Simulation summary

When monoclinic RbPbZnBr5 [C2/c, monoclinic] is calculated with r2SCAN+rVV10, the theoretical E_g (direct) is 3.33 eV and the theoretical electronic band gap E_g with SOC included is 2.74 eV.

We ran HSE06 on triclinic C14H17NO2S3 [P-1, triclinic] and found that its theoretical E_g (direct) is 3.84 eV and its theoretical electronic band gap E_g with SOC included is 3.77 eV.

When monoclinic LiAg2ScF6 [P2_1/c, monoclinic] is calculated with r²SCAN, the theoretical E_g (direct) is 2.97 eV.

When Cu2ZnSiSe2S2 [C2] is calculated with HSE06, the theoretical E_g (direct) is 2.07 eV and the theoretical electronic band gap E_g with SOC included is 2.04 eV.

When C11H8Br3O7Re [P-1] is calculated with HSE06, the theoretical E_g (direct) is 2.68 eV, the theoretical electronic band gap E_g with SOC included is 2.65 eV and the theoretical minimum vertical band gap in the presence of SOC is 2.66 eV.

When triclinic Ag2Te4O11 [P-1, triclinic] is calculated with HSE06, the theoretical E_g (direct) is 2.95 eV.

As measured, Ca3V2O8 (II, trigonal, R3c) has a density of 3.172 g/cm³. As measured, Ca3V2O8 (R3c) has a band gap of 3.55 eV (powder, UV-vis diffuse reflectance). We ran HSE06 on monoclinic tricalcium divanadate [P2_1/c, monoclinic] and found that its theoretical E_g (direct) is 5.38 eV, its ρ_calc is 2.77 g/cm³ and its energy above the convex hull of competing phases is 64 meV/atom.

When tetragonal Ba4Sn3O10 [I4/mmm, tetragonal] is calculated with HSE06, the theoretical E_g (direct) is 3.42 eV, the theoretical electronic band gap E_g with SOC included is 3.13 eV and the theoretical minimum vertical band gap in the presence of SOC is 3.36 eV.

When BaYO(BO3) [Pnma] is calculated with HSE06, the theoretical E_g (direct) is 5.50 eV and the ρ_calc is 4.79 g/cm³.

When CuCoSnS4 [Imma] is calculated with r²SCAN, the theoretical E_g (direct) is 0.85 eV and the theoretical electronic band gap E_g with SOC included is 0.56 eV.

We ran r2SCAN+D4 on monoclinic SbAsSeS2 [P2_1/c, monoclinic] and found that its theoretical E_g (direct) is 1.77 eV.

When rhombohedral Li3PaPu3S8 [R-3m, rhombohedral] is calculated with HSE06, the theoretical E_g (direct) is 1.18 eV.

We ran HSE06 on triclinic Hf2ON2 [P1, triclinic] and found that its theoretical E_g (direct) is 3.27 eV and its theoretical electronic band gap E_g with SOC included is 3.05 eV.

We ran HSE06 on tetragonal Sr3Sc2O5Se [P4/mmm, tetragonal] and found that its theoretical E_g (direct) is 4.27 eV and its theoretical electronic band gap E_g with SOC included is 4.13 eV.

When monoclinic Rb3Y2US6 [C2/m, monoclinic] is calculated with HSE06, the theoretical E_g (direct) is 1.02 eV.

We ran HSE06 on trigonal Ga2SeS [P-3m1, trigonal] and found that its theoretical E_g (direct) is 2.26 eV and its theoretical electronic band gap E_g with SOC included is 2.12 eV.

We ran GW (G0W0 from r2SCAN) on monoclinic SrCa(O2)2 [C2/m, monoclinic] and found that its theoretical E_g (direct) is 5.78 eV, its QP weight at the VBM is 0.77, its quasiparticle weight at the conduction band minimum is 0.81, its theoretical electronic band gap E_g with SOC included is 5.64 eV and its theoretical minimum vertical band gap in the presence of SOC is 5.78 eV.

We ran HSE06 on monoclinic BaNiFeF7 [Cc, monoclinic] and found that its theoretical E_g (direct) is 3.61 eV.

When monoclinic C10H7Br5O2 [Cc, monoclinic] is calculated with r2SCAN+rVV10, the theoretical E_g (direct) is 3.41 eV.

When triclinic K2VTe3 [P-1, triclinic] is calculated with r2SCAN+rVV10, the theoretical E_g (direct) is 0.71 eV and the theoretical electronic band gap E_g with SOC included is 0.67 eV.

Measurements on Bi2Ti2O7 (Fd-3m) find a band gap of 2.9 eV (powder) and a band gap of 3.0 eV. When monoclinic bismuth pyrotitanate [C2/m, monoclinic] is calculated with GW (G0W0 from r2SCAN), the theoretical E_g (direct) is 4.24 eV, the QP weight at the VBM is 0.77, the quasiparticle weight at the conduction band minimum is 0.81, the theoretical electronic band gap E_g with SOC included is 3.84 eV and the theoretical minimum vertical band gap in the presence of SOC is 3.84 eV.

We ran HSE06 on Li2MnHfS4 [P2/m] and found that its theoretical E_g (direct) is 1.27 eV and its theoretical electronic band gap E_g with SOC included is 1.25 eV.

When monoclinic Tl3CeY2Se6 [C2/m, monoclinic] is calculated with HSE06, the theoretical E_g (direct) is 2.30 eV.

We ran HSE06 on KTP-type potassium germanyl phosphate and found that its theoretical E_g (direct) is 5.64 eV and its theoretical electronic band gap E_g with SOC included is 5.64 eV.